Calculated properties

[r2SCAN with independent particles and HSE06's gap, where absorption reaches 1 per μm] NaMoS2 in P-1, no. 2, gap: HSE06, wavelength: 589, thickness: 500: photon energy at which absorption reaches 1 per μm = 1.54 eV
[r2SCAN+rVV10] ZnWO4 in P2/c: formation energy = -2.18 eV per atom; vs lab value: formation enthalpy -1273.8 kJ/mol (monoclinic, 298 K)
[PBEsol] WC-type molybdenum monophosphide: resistivity times mean free path, ρλ (in the basal plane) = 12.31 10⁻¹⁶ Ω m², resistivity times mean free path, ρλ (along c) = 8.870 10⁻¹⁶ Ω m²
[PBEsol+DMFT at 600 K with a fixed double counting, paramagnetic] CoV2O4 in Fd-3m, no. 227, double counting: fixed, kelvin: 600: paramagnet's gap by DMFT = 0.0 eV, paramagnet's largest lasting local moment along one axis by DMFT = 2.7 μB, largest instantaneous local moment along one axis by DMFT = 2.79 μB
[PET-OMAD-S (machine-learned potential)] nickeline (nickel monoarsenide) in P63/mmc, no. 194, at a pressure of 8 GPa: volume = 13.3 Å³ per atom; vs lab value: NiAs (P63/mmc) at ambient pressure: volume 14.07 Å³/atom (diffraction)
[r2SCAN] Cs2TeO4 (caesium tellurate) in C2/m, no. 12: static dielectric constant = 6.9
[r2SCAN] U3BC3 in P4/mmm, no. 123: density = 12.75 g/cm³, cohesive energy = 6.84 eV/atom, states at Fermi level = 0.86 per eV per atom
[r2SCAN] sapphire (aluminium oxide): density-of-states mass of the electrons = 0.40 mₑ, electron mass in the lightest direction = 0.39 mₑ, electron mass in the heaviest direction = 0.42 mₑ, electrons' distance to the next band at their edge = 3.00 eV, density-of-states mass of the holes = 5.59 mₑ, hole mass in the lightest direction = 2.15 mₑ
[DD-r2SCANH] KOCN (potassium isocyanate) in Ima2, no. 46: calculated band gap = 8.86 eV
[crystal optics for second-harmonic generation (r2SCAN's bands, shifted to HSE06's gap)] Sr2H2(BH4)I in Pmm2, no. 25, wavelength: 1064: birefringence at 1064 nm = 0.021, shortest phase-matched harmonic = 938 nm
[r2SCAN] MnFe3B in Cmcm, no. 63: formation energy = -0.10 eV per atom
[PBE] ScAl4BN6 in P3m1, no. 156: calculated smallest direct gap = 2.437 eV
[r2SCAN] Zr2RuC in P63/mmc, no. 194: volume = 15.6 Å³ per atom
[PET-OMAD, harmonic (on a structure that the potential relaxed and DFT didn't)] BaIn2Te4 in I-4, no. 82, element: Ba: lowest optical phonon at Γ (negative if imaginary) by a learned potential = 37 cm⁻¹, highest phonon at Γ without the LO shift by a learned potential = 172 cm⁻¹, lowest phonon among the waves that double the cell (negative if imaginary) by a learned potential = 17 cm⁻¹, most imaginary phonon (negative, or 0 if there is none) by a learned potential = 0 cm⁻¹, top of the phonon spectrum by a learned potential = 181 cm⁻¹, mean phonon frequency by a learned potential = 91 cm⁻¹
[r2SCAN+rVV10] Tl2HgSiSe4 in I-42m, no. 121: bulk modulus = 33 GPa
[r2SCAN] Co2ReN3 in P4/mmm, no. 123: density = 9.75 g/cm³, cohesive energy = 4.91 eV/atom, states at Fermi level = 0.58 per eV per atom